Computed values

Task: estimate the r2SCAN meta-GGA result for tri-α-PbO2-type zinc tantalate.
Answer: wavenumber shift per unit pressure of the highest-lying mode 2.8 cm-1/GPa, Grueneisen coefficient of the highest-lying vibrational mode 0.58, γ_min for phonon modes with ω ≥ 50 cm-1 -0.94 and bulk modulus 181 GPa

Q: What does r2SCAN meta-GGA give for Y2O2(SeO4) (I41/acd)?
A: The wavenumber shift per unit pressure of the highest-lying mode is 3.6 cm-1/GPa, the Grueneisen coefficient of the highest-lying vibrational mode is 0.49, the γ_min for phonon modes with ω ≥ 50 cm-1 is 0.13 and the bulk modulus is 126 GPa.

Task: estimate the r2SCAN+rVV10 result for β-GaSe (P63/mmc).
Answer: wavenumber shift per unit pressure of the highest-lying mode 4.7 cm-1/GPa, Grueneisen coefficient of the highest-lying vibrational mode 0.41, γ_min for phonon modes with ω ≥ 50 cm-1 -0.2 and bulk modulus 27 GPa
As measured, GaSe (P-6m2) has a bulk modulus of 34 GPa (give or take 2, by compression).

Task: estimate the r2SCAN meta-GGA result for BaGaGe (P63/mmc).
Answer: wavenumber shift per unit pressure of the highest-lying mode 8.1 cm-1/GPa, Grueneisen coefficient of the highest-lying vibrational mode 1.58, γ_min for phonon modes with ω ≥ 50 cm-1 -1.9 and bulk modulus 46 GPa

Task: estimate the r2SCAN+U result for Cu2ScCrO4 (P-3m1).
Answer: wavenumber shift per unit pressure of the highest-lying mode 5.5 cm-1/GPa, Grueneisen coefficient of the highest-lying vibrational mode 1.14, γ_min for phonon modes with ω ≥ 50 cm-1 -3.1 and bulk modulus 153 GPa

Task: estimate the r2SCAN meta-GGA result for Ti3TaC4 (Cmmm).
Answer: wavenumber shift per unit pressure of the highest-lying mode 3.2 cm-1/GPa, Grueneisen coefficient of the highest-lying vibrational mode 1.16, γ_min for phonon modes with ω ≥ 50 cm-1 1.09 and bulk modulus 281 GPa

Q: What does r2SCAN meta-GGA give for shandite-type Co3Sn2S2?
A: The wavenumber shift per unit pressure of the highest-lying mode is 4.1 cm-1/GPa, the Grueneisen coefficient of the highest-lying vibrational mode is 1.09, the γ_min for phonon modes with ω ≥ 50 cm-1 is 0.6 and the bulk modulus is 112 GPa.

Task: estimate the r2SCAN meta-GGA result for Heusler Co2VSn.
Answer: wavenumber shift per unit pressure of the highest-lying mode 2.3 cm-1/GPa, Grueneisen coefficient of the highest-lying vibrational mode 1.91, γ_min for phonon modes with ω ≥ 50 cm-1 1.91 and bulk modulus 191 GPa